Computed values

AgCd<sub>2</sub>InS<sub>4</sub> (space group Cm), (010)-oriented surface
functional: HSE06, as a correction to r2SCAN+rVV10
remark: about 0.8 eV less on a face of like energy
surface HSE06 ionization potential: 6.06 eV
E<sub>vac</sub> − E<sub>CBM</sub> (HSE06, most stable face): 4.73 eV

wurtzite GaN (space group P63mc), (10-10) surface, against: CdTe
functional: HSE06, as a correction to r2SCAN+rVV10
surface HSE06 ionization potential: 6.39 eV
E<sub>vac</sub> − E<sub>C</sub> (HSE06): 3.17 eV
lab value: surface electron affinity 4.06 eV ((10-10) face, scanning tunnelling spectroscopy in vacuum); GaN (P63mc): surface ionisation energy 7.5 eV (p-type; sum of electron affinity and band gap)

(010)-oriented Tl2AlCl9 surface (space group C2221)
functional: HSE06, as a correction to r2SCAN
surface HSE06 ionization potential: 9.30 eV
E<sub>vac</sub> − E<sub>C</sub> (HSE06): 7.20 eV

BaGdCl<sub>5</sub> (space group C2/c), (111)-oriented surface
functional: HSE06, as a correction to r2SCAN+rVV10
remark: about 1.2 eV less on a face of like energy
surface HSE06 ionization potential: 8.16 eV
E<sub>vac</sub> − E<sub>CBM</sub> (HSE06, most stable face): 2.93 eV